Simulation summary

Q: What does r2SCAN+SOC give for holes in ordered Cd0.8Zn0.2O [No. 160] (remark: The undoped crystal's own electrons and holes change the coefficient by 10 μV/K or more up to 10¹⁹ per cm³ at 300 K, up to 10²⁰ at 600 K and up to 10²⁰ at 900 K, and the second set's often at heavier doping and lower temperature too. Those values, of which some even have their sign reversed, hang on the gap, and on giving electrons and holes the same relaxation time. r2SCAN usually makes a gap too narrow)?
A: The highest power factor over relaxation time (300 K) is 7.8 ×10¹⁰ W/(m K² s), the highest power factor over relaxation time (600 K) is 25 ×10¹⁰ W/(m K² s) and the highest power factor over relaxation time (900 K) is 40 ×10¹⁰ W/(m K² s).

Q: What does r2SCAN give for Sc4In [No. 87]?
A: The electrons outside the atoms per formula unit is 0.34.

Q: What does r2SCAN+rVV10 give for C7H8N2O3 [Pnma]?
A: The formation energy is -0.19 eV per atom.

Q: What does r2SCAN+rVV10 give for CoTaTe5 [Cmcm]?
A: The quadrupole coupling size (Ta) is 256 MHz and the highest NQR line (Ta) is 50.6 MHz.

Task: estimate the r2SCAN+rVV10 result for GeIrF8 [No. 152].
Answer: volume 11.9 Å³ per atom

Q: What does HSE06 give for gallium substituting for silicon complexed with a silicon-on-carbon antisite defect in 4H-SiC (remark: Ga_Si–Si_C(+1) can rearrange into a lower defect; Ga_Si–Si_C can rearrange into a lower defect)?
A: The transition level above valence band (+1/0) is 0.62 eV and the transition level below conduction band (+1/0) is 2.52 eV.

Q: What does r2SCAN give for ZnAl4Sb4S [R3m]?
A: The formation energy is -0.37 eV per atom.

Task: estimate the r2SCAN result for Cu3Mo3AsS3 [No. 148].
Answer: net magnetic moment 0.00 μB per atom

Q: What does r2SCAN give for Zr6PdN [No. 2]?
A: The unscreened plasma energy of free electrons is 2.64 eV, the least unscreened plasma energy over polarisations is 2.23 eV, the lowest plasmon is 15.26 eV, the sunlight absorbed by an opaque piece is 42 %, the daylight through a 10 nm film is 22 % and the width of hyperbolic range is 0.00 eV.

Task: estimate the r2SCAN+rVV10 result for La2SiO5(10-1) (P21/c)/As2Te3(001) (C2/m).
Answer: work of separation 0.377 J/m², shortest distance across 1.93 Å and interface dipole -0.633 eV

Q: What does r2SCAN give for RhAuBi2 [No. 164]?
A: The bulk modulus is 96 GPa.

Task: estimate the WC result for MoTlCl6 [No. 225].
Answer: formation energy -0.91 eV per atom

Q: What does r2SCAN give for CdGaSbTe [No. 160]?
A: The mean static permittivity is 14.5, the mean polar phonon is 23 meV and the mean phonon is 15 meV.

Q: What does r2SCAN give for Ca3Rh2Ag [P4/mmm]?
A: The shear modulus is 26.5 GPa, the Young's modulus is 69.2 GPa, the Poisson ratio is 0.30, the density is 5.64 g/cm³, the hydrostatic bulk modulus is 59.2 GPa and the universal anisotropy index is 0.21.

Q: What does r2SCAN+rVV10 give for ordered Hg0.5Zn0.5SnSb2 [No. 82]?
A: The density is 6.30 g/cm³, the energy above competing phases is 26 meV/atom, the cohesive energy is 2.59 eV/atom and the states at Fermi level is 0.00 per eV per atom.

Task: estimate the r2SCAN+SOC result for WSeS [No. 164] (remark: The undoped crystal's own electrons and holes change the coefficient by 10 μV/K or more up to 10¹⁸ per cm³ at 900 K, and the second set's often at heavier doping and lower temperature too. Those values hang on the gap, and on giving electrons and holes the same relaxation time. r2SCAN usually makes a gap too narrow. HSE06 gives these bands a gap of 1.33 eV).
Answer: undoped conductivity over relaxation time (a, 600 K) 0.00090 ×10¹⁸ per Ω m s, undoped conductivity over relaxation time (a, 900 K) 0.036 ×10¹⁸ per Ω m s, undoped conductivity over relaxation time (c, 600 K) 0.00054 ×10¹⁸ per Ω m s and undoped conductivity over relaxation time (c, 900 K) 0.017 ×10¹⁸ per Ω m s

Task: estimate the vdW-DF3-opt1 result for Cd2NH [No. 166].
Answer: lowest optical phonon at the zone centre (negative if imaginary) -545.7 cm⁻¹

Q: What does HSE06 give for hexagonal close-packed Al (-1.6% axial strain in the [0001] direction)?
A: The volume is 16.3 Å³ per atom.
As measured, unstrained Al (Fm-3m) has a volume of 16.60 Å³/atom (diffraction).

Q: What does PBEsol give for MoPt3 [No. 59] (+1.6% (100) biaxial strain, out-of-plane dimension fixed)?
A: The lowest optical phonon at the zone centre (negative if imaginary) is 82.84 cm⁻¹.

Q: What does r2SCAN+rVV10 give for ZrAsP [No. 129]?
A: The net magnetic moment is 0.00 μB per atom.

Task: estimate the r2SCAN result for V6PdSn [No. 200].
Answer: interband ε2 (3 eV) 17 and interband ε2 (5 eV) 8.6

Task: estimate the r2SCAN+rVV10 result for amorphous Ti39Hf31Zr19Nb11 oxide (remark: a learned potential made the glass).
Answer: Cahill-Pohl minimum thermal conductivity at 300 K 1.0 W/(m K), Cahill-Pohl minimum thermal conductivity at high temperature 1.2 W/(m K), longitudinal speed of sound 5.39 km/s and transverse speed of sound 2.85 km/s

Task: estimate the r2SCAN shifted to the HSE06 gap result for NaBH4 [P42/nmc].
Answer: onset of direct absorption at 1 per μm 8.17 eV, computed onset above band gap 0.55 eV, onset of direct absorption at 10 per μm 8.44 eV, direct absorption at 589 nm 0.00 per μm and efficiency of an ideal solar cell 0.5 μm thick by direct absorption 0.0 %

Q: What does r2SCAN give for TaPd [No. 129]?
A: The shear modulus is 78.3 GPa, the Young's modulus is 210 GPa, the Poisson ratio is 0.34, the density is 14.6 g/cm³, the hydrostatic bulk modulus is 221 GPa and the universal anisotropy index is 1.8.